The measured first ionization potential of Th is 609 kJ/mol. The first ionization potential of Zr is 640 kJ/mol. Tables give the first ionization potential of I as 1008 kJ/mol. In the gas phase, Nd has a first ionization potential of 533 kJ/mol as a free atom. The measured first ionization potential of Es is 614 kJ/mol. What is the first ionization potential of Am? It is 576 kJ/mol. The first ionization potential of Ru is 710 kJ/mol. The element Ta has a first ionization potential of 728 kJ/mol. The first ionization potential of the Ni atom is 737 kJ/mol. What is the first ionization potential of Cr? It is 653 kJ/mol.